Calculated properties

Task: estimate the DFT (r2SCAN) result for MgZn2-type Zn2Ti.
Answer: heat of formation -0.29 eV atom⁻¹

Q: What does HSE06@PBE give for Al_In (q = 0) in InAlCdTe4 (I-4) (35 atoms/cell)?
A: The calculated maximum bandgap in the neighbourhood of the Fermi energy is 2.134 eV and the calculated ε(lowest unoccupied) − ε(highest occupied) is 2.134 eV.

Q: What does PBE+D3(BJ) give for a sheet of SnHf2S3Se3 (Cm) (1L nanosheet)?
A: The cleaving energy is 0.37 J/m2.

Q: What does PET-MAD, on a structure that it relaxed and DFT didn't give for the Ti2Sb (001) surface (I4/mmm)?
A: The ΔE_ads of H* (MLFF energy, MLFF-optimised geometry) is 0.30 eV, the ΔE_ads of C* (MLFF energy, MLFF-optimised geometry) is 3.40 eV and the ΔE_ads of CH3 (ML potential for both geometry optimisation and energy) is 0.79 eV.

Task: estimate the DFT (r2SCAN) result for AlPtLiGe (F-43m).
Answer: ρ_calc 8.76 g cm⁻³, formation energy ΔEcp relative to the most competing phases 165 meV/atom, E_coh per atom 4.24 eV atom⁻¹ and D(EF) 0.21 per eV per atom

Q: What does DFT (PBE) give for Be2CaB2N4 (P4/m)?
A: The calculated smallest direct band-gap energy Eg,dir is 2.47 eV.

Task: estimate the DFT (PBE) result for zinc blende ZnO (biaxial ε∥ = +1%, (001) plane).
Answer: reciprocal of the direction-averaged inverse hole effective mass 0.367 m_0
Experiment gives unstrained ZnO (wurtzite, P63mc) a hole mass of 0.59 m_e.

Q: What does DFT (r2SCAN) give for Rh4CsP3 (P4/mmm)?
A: The magnetization M is 0.00 μ_B/atom.

Q: What does PET-MAD-S 1.6 (machine-learned potential) give for TiMoN2 (R3m)?
A: The frequency of the lowest Γ-point optical mode (negative values denote imaginary frequencies) is 117.7 cm⁻¹.

Task: estimate the a learned potential, quasi-harmonic to first order, on a structure that the potential relaxed and DFT didn't result for Ba4Au3 (I-43d).
Answer: orientationally averaged coefficient of linear thermal expansion α at 300 K from a machine-learned interatomic potential 19.5 ppm/K, thermodynamic Grüneisen parameter at 300 K computed with a machine-learned interatomic potential 1.34, MLIP-predicted isochoric thermal pressure coefficient at 300 K 1.55 MPa/K, linear thermal expansion coefficient along the a axis at 300 K from a machine-learning potential 19.5 ppm/K, linear thermal expansivity parallel to b at T = 300 K (machine-learned force field) 19.5 ppm/K and MLIP-predicted c-axis CTE at 300 K 19.5 ppm/K

Q: What does DFT (r2SCAN) give for H_i in Ni2MgEr2 (P4/mbm) (remark: 4f moments left out)?
A: The E_bind (single H interstitial) is 0.54 eV, the change in cell volume induced by one extra hydrogen atom is -1.5 Å^3 and the H-induced change in net cell magnetic moment (one atom added) is 0.00 μ_B.

Q: What does DFT (PBEsol) give for Zn2SeTe (P-4m2)?
A: The mean atomic volume is 25.1 Å^3/atom.

Task: estimate the MACE-MPA-0 (machine-learned potential) result for VMgO2S (P4/mmm).
Answer: frequency of the lowest Γ-point optical mode (negative values denote imaginary frequencies) -226.3 cm⁻¹

Task: estimate the PBE+D3(BJ) result for Ga4Tl4S3Se5 (P3m1) ((0001) plane strained biaxially by +2%, remaining dimensions unchanged).
Answer: calculated electronic band gap 0.00 eV

Task: estimate the PBEsol+DMFT at 600 K with a fixed double counting, paramagnetic result for Mn4LaSb12 (Im-3) (double counting: fixed, kelvin: 600).
Answer: Eg (DMFT, paramagnetic) 0.0 eV, largest long-time local moment (z component, paramagnetic DMFT) 2.8 μ_B and largest equal-time local moment ⟨m_z²⟩^(1/2) from dynamical mean-field theory (DMFT) 3.13 μ_B

Q: What does r²SCAN+rVV10 give for SbBO3 (Pc)?
A: The lowest zone-center optical phonon frequency is 48 cm⁻¹ and the highest optical phonon frequency for q → 0 including the nonanalytic term is 1413 cm⁻¹.

Task: estimate the DFT (r2SCAN) result for orthorhombic perovskite VNaF3.
Answer: ρ_calc 3.60 g cm⁻³, formation energy ΔEcp relative to the most competing phases -11 meV/atom and E_coh per atom 4.71 eV atom⁻¹

Q: What does anisotropic Eliashberg theory in PBEsol give for Sn2SrBaP2 (P4mm)?
A: The superconducting transition temperature from anisotropic Eliashberg theory is 1.4 K.

Task: estimate the PBE barriers and bonds in kinetic Monte Carlo result for the Cu epilayer grown at 100 monolayers/s on a +2%-strained Cu(100) substrate held at 635 K.
Answer: log10 of the island density in cm⁻² 12.32 and bare seed fraction at 1 ML 3.17 %

Task: estimate the diffusion Monte Carlo on cohesion (with LDA's fixed nodes, against r²SCAN) result for Mg3SeO6 (R-3).
Answer: DMC correction to the cohesive energy -0.12 eV atom⁻¹

Task: estimate the DFT (r2SCAN) result for PtAgO3 (Cc).
Answer: largest site-resolved magnetic moment 0.31 μ_B, saturation magnetization 0.20 T, unsigned degree of spin polarisation at EF 77 % and energy advantage of parallel spin alignment over the best alternative arrangement 11 meV per magnetic atom

Q: What does SevenNet-l3i5+D3(BJ) (machine-learned potential) give for a sheet of rhombohedral tungsten disulfide (1L nanosheet)?
A: The cleaving energy is 0.56 J/m2.

Q: What does DD-r²SCANH with spin-orbit coupling give for Rb2Te2 (Pbam)?
A: The calculated electronic band gap is 2.07 eV.

Q: What does hybrid DFT (HSE06) give for IrSiTe3 (R-3)?
A: The calculated smallest direct band-gap energy Eg,dir is 1.53 eV.

Q: What does hybrid DFT (HSE06) give for AlCrB2O6 (R-3)?
A: The calculated smallest direct band-gap energy Eg,dir is 5.19 eV and the ρ_calc is 3.96 g cm⁻³.

Q: What does DFT (PBEsol) give for 3R-copper aluminum oxide (at 8 GPa)?
A: The frequency of the lowest Γ-point optical mode (negative values denote imaginary frequencies) is 148.3 cm⁻¹, the average electronic part of the relative permittivity is 5.763, the κl,avg (300 K) is 79.04 W/m·K, the lattice thermal conductivity perpendicular to the c axis at 300 K is 75.60 W/m·K, the c-axis component of the lattice thermal conductivity tensor at 300 K is 85.92 W/m·K and the mean phonon thermal conductivity κph at 300 K, excluding phonon-isotope scattering is 80.35 W/m·K.
Measurements on CuAlO2 (R-3m) at ambient pressure find an electronic permittivity of 5.1 (single crystal, in the basal plane, fit to refractive-index dispersion from interference fringes). Measurements on CuAlO2 (delafossite, R-3m) at ambient pressure find a thermal conductivity of 3.5 W/(m K) (298 K, bulk material).

Task: estimate the SevenNet-0 (machine-learned potential) result for LiNa2 (I4/mcm).
Answer: mean atomic volume 32.7 Å^3/atom

Q: What does DFT (r2SCAN) give for a neutral P vacancy in SrCuP (P63/mmc) (24-atom cell, from the pure elements)?
A: The E_form is 4.07 eV.

Q: What does an optimally tuned hybrid give for ScKO2 (R-3m)?
A: The calculated electronic band gap is 6.34 eV.

Q: What does DFT (PBE) give for fluorite-type LaH2 (Fm-3m) (+1% biaxial strain in the (001) plane)?
A: The frequency of the lowest Γ-point optical mode (negative values denote imaginary frequencies) is 782.0 cm⁻¹.

Q: What does r²SCAN+rVV10 give for rock salt rubidium hydride (Fm-3m)?
A: The ρ_calc is 2.73 g cm⁻³, the formation energy ΔEcp relative to the most competing phases is -82 meV/atom and the E_coh per atom is 1.86 eV atom⁻¹.
As measured, RbH (Fm-3m) has a density of 2.6 g/cm³ (cubic, 298 K) and a cohesive energy of 1.82 eV per atom.

Task: estimate the r²SCAN with independent particles and HSE06's gap result for LiSiC2 (P-3m1) (gap: HSE06, wavelength: 589, thickness: 500).
Answer: spread in the absorption edge across light polarizations 1.18 eV, absorption coefficient at 589 nm 0.00 per μm, maximum theoretical power conversion efficiency (PCE) of a solar absorber layer 500 nm thick 11.5 % and high-frequency dielectric constant ε∞ in the independent-particle approximation 5.28